Simulation summary

With DFT (LDA), we obtain for antifluorite Rh2As (compare: elements) a volume in LDA of 14.83 Å³ per atom and a formation energy in LDA of -0.460 eV per atom.

Calculations on ZnLi4F6 (C2) (compare: mixture) with DFT (LDA) yield a volume in LDA of 8.72 Å³ per atom and a formation energy in LDA of -2.968 eV per atom.

Calculations on Al4Pt4Ce (I4/mmm) (compare: elements) with DFT (LDA) yield a volume in LDA of 16.46 Å³ per atom, a formation energy in LDA of -1.005 eV per atom and a largest moment on an atom in LDA of 0.00 μB.

Calculations on full-Heusler BiPd2Dy (compare: mixture) with DFT (LDA) (remark: 4f levels left out) yield a volume in LDA of 19.22 Å³ per atom and a formation energy in LDA of -0.767 eV per atom.

Calculations on BaTiO3 (Cmc21) (compare: structure) with DFT (LDA) yield a volume in LDA of 12.96 Å³ per atom and a formation energy in LDA of -3.457 eV per atom. Experiment gives BaTiO3 (P4mm) a formation enthalpy of -1660 kJ/mol, or -3.441 eV/atom (298 K, Barin's thermochemical tables). Experiment gives BaTiO3 (R3m) a volume of 12.83 Å³/atom (diffraction).